MS2 predicts that cubic CoSe2 (Pa-3) has a lattice parameter a of 5.847 Å. Measurements on CoSe2 (Pa-3) find a = 5.859 Å.
r2SCAN+rVV10 shifted to the HSE06 gap predicts that Rb3AuO (P63/mmc) has a refractive index in the long-wavelength limit of 2.09, an ε_inf of 4.38, a refractive index at 589 nm of 2.55, a Δn(λ → ∞) of 0.078, an optical birefringence at 589 nm of 0.298 and a direct optical absorption onset E_onset at 1 μm⁻¹ of 2.08 eV.
GGA-PBEsol predicts that YNi4GaAl2 (R-3m, #166) has an elastic stiffness c33 of 160.1 GPa, an elastic stiffness c44 of 60.16 GPa, a Poisson's ratio from the Hill-averaged bulk and shear moduli of 0.299, an aggregate compressional wave velocity V_P of 5.606 km/s, a transverse acoustic velocity v_T in polycrystalline form of 3.001 km/s and a Debye temperature from elastic constants of 412.9 K.
r²SCAN gives AuSn (Immm) (remark: doubtful: it relaxed to a cell whose proportions differ from the given one's by over 8%) an average DOS within approximately ±0.4 eV of the Fermi level of 0.469 states/eV per atom.
r²SCAN predicts that LaPdSi2 (Cmcm) has a stiffness matrix element C11 of 169 GPa, a stiffness matrix element C12 of 85.1 GPa, a stiffness matrix element C13 of 64.7 GPa, a stiffness matrix element C22 of 181 GPa, a stiffness matrix element C23 of 86.8 GPa and a stiffness matrix element C33 of 178 GPa.
HSE06 + SOC gives holes in Ba2Ta2O7 (Cmcm) a peak thermoelectric power factor per relaxation time at 300 K of 13 ×10¹⁰ W/(m K² s), a peak thermoelectric power factor per relaxation time at 600 K of 28 ×10¹⁰ W/(m K² s) and a peak thermoelectric power factor per relaxation time at 900 K of 36 ×10¹⁰ W/(m K² s).
HSE gives β-Mg2P2O7 (C2/m) a theoretical smallest direct gap of 7.76 eV.
SOGGA gives Na6Fe2O5 (Cm, #8) a largest on-site spin moment of 3.264 μ_B.
r²SCAN gives Li3(NH)(NH2) (Pm, #6) an energy above hull (E_hull) of 22 meV per atom, a cohesion energy of 3.21 eV atom⁻¹ and a mass per unit volume of 1.33 g/cm³.
r2SCAN with HSE06's shift predicts that non-crystalline titanium niobium silicon oxide (Nb/(Ti+Nb+Si) = 0.37, Si/(Ti+Nb+Si) = 0.14) (remark: a learned potential made the glass) has a theoretical Tauc gap of 4.101 eV and a refractive index at 633 nm of 2.179.
r²SCAN gives LaYNpO6 (P-31c) a CBM effective mass of 32.00 m_e.
r²SCAN predicts that Sr2NdMn3O9 (C2/c, #15) (remark: 4f moments left out) has a max. atomic moment of 2.82 μ_B, a saturation magnetization of 0.00 T, an abs(P(E_F)) of 0.00 % and a min(E_non-FM) − E_FM of -4 meV per magnetic atom.
v2-sregTM predicts that a neutral Sn-on-Ti antisite in TiMn4Sn (F-43m) (24-atom cell) has an average DOS within approximately ±0.4 eV of the Fermi level of 1.097 states/eV per atom, a near-E_F spin polarization of 37.60 %, a total magnetization of the cell of 15.29 μ_B and a largest on-site spin moment of 1.094 μ_B.
r²SCAN gives Cu2GeSe3 (Cmc2_1, #36) a ΔH_f of -0.3 eV atom⁻¹. When Cu2GeSe3 (Cc) is measured, the formation enthalpy is -170 kJ/mol (at 298 K, by electromotive force measurements).
r2SCAN shifted to the HSE06 gap gives Rb(O2)3 (C2/c, #15) a direct optical absorption onset E_onset at 10 μm⁻¹ of 0.55 eV and a maximum theoretical PV efficiency for a 0.5-micrometer-thick absorber (direct absorption only) of 13.7 %.
r²SCAN predicts that LiSiBO4 (I-4, #82) (remark: signs depend on the cell's orientation) has a second-order NLO tensor element d14 of -0.44 pm/V and a second-order NLO tensor element d31 of 0.07 pm/V.
r2SCAN+rVV10 predicts that C4H6CuO6 (P2_1/c, #14) has a principal EFG component V_zz at the Cu site of -15.0 ×10²¹ V/m², a copper electric field gradient (EFG) asymmetry parameter of 0.35, a Cu quadrupolar coupling constant C_Q (absolute value) of 79.6 MHz and a highest Cu NQR frequency of 40.6 MHz.
HSE gives LaAl3O6 (C2/c, #15) a theoretical smallest direct gap of 5.79 eV and a theoretical fundamental gap including spin–orbit effects of 5.72 eV.
SOGGA11 gives Y4SiGe3O14 (Pm, #6) a relative permittivity ε_r (electronic contribution, averaged over directions) of 3.290 and an orientationally averaged refractive index in the long-wavelength limit of 1.814.
r²SCAN gives TiCrCo (Imma, #74) a titanium 3d density of states at the Fermi energy per eV per titanium atom of 0.81, a chromium 3d density of states at the Fermi energy per eV per chromium atom of 0.71 and a cobalt 3d density of states at the Fermi energy per eV per cobalt atom of 0.64.
r²SCAN gives Zr on AlP(001) an areal energy density of the interface of -0.95 J/m2.
r²SCAN predicts that LaCuGa (C2/m, #12) has a plasma energy ħω_p of 3.33 eV, a root mean square (RMS) electron velocity on the Fermi surface of 3.88 ×10⁵ m/s, a ρ·λ of 19.0 ×10⁻¹⁶ Ω m², a minimum unscreened plasma frequency of 2.88 eV, a plasma frequency along the direction where it is highest of 3.60 eV and a figure of merit ρλ along the optimal transport axis of 16.0 ×10⁻¹⁶ Ω m².
r2SCAN+rVV10 gives C10H12N2O2 (P-1, #2) a V/N of 9 Å³ per atom.
r²SCAN predicts that RbB6 (Pm-3m, #221) has a DOS at E_F of 0.19 per eV per atom.
r²SCAN predicts that Zr4RuRh3 (P4/mmm, #123) (remark: metallic, and in good metals electrons carry most of the heat) has a ratio of bulk modulus to shear modulus of 5.15, a longitudinal sound velocity of 4.96 km/s, a v_t of 1.95 km/s, an average sound velocity of 2.21 km/s, a Debye temperature (Θ_D) of 253 K and a minimum lattice thermal conductivity κ_min of 0.73 W/m·K.
optB86b-vdW gives TaGa2 (Cmcm, #63) a V/N of 16 Å³ per atom.
GGA-PBEsol predicts that Co2AlIn (P-3m1, #164) has a net spin moment of 0.1 μB/atom.
rVV10 predicts that Y2O2BrI (P4mm) (+6.75% shear strain between [110] and [001]) has a wavenumber of the lowest-lying optical phonon at the Brillouin zone centre (negative if imaginary) of 59.85 1/cm.
GGA-PBEsol gives ErIr2Pt (P4/mmm) (remark: 4f moments left out) a net spin moment of 0.0 μB/atom.
HSE06 + SOC predicts that CB electrons in chalcopyrite LiGaTe2 (I-42d, #122) has a 900 K Seebeck coefficient when doped to 1e+18 carriers per cubic centimeter of -738 μV K⁻¹, a 900 K Seebeck coefficient when doped to 1e+19 carriers per cubic centimeter of -540 μV K⁻¹, a 900 K Seebeck coefficient when doped to 1e+20 carriers per cubic centimeter of -344 μV K⁻¹ and a 900 K Seebeck coefficient when doped to 1e+21 carriers per cubic centimeter of -161 μV K⁻¹.
r²SCAN predicts that Al5N2P2Sb (R3m, #160) (+1.5% uniaxial strain along [11-20]) has an average lateral strain of -0.469 %.
r²SCAN predicts that RbGd2CuS4 (Cmcm, #63) (at 600 K) has a phonon thermal conductivity along the a axis of 2.0 W/m·K, a lattice thermal conductivity along the b axis of 1.1 W/m·K and a lattice thermal conductivity along the c axis of 1.3 W/m·K.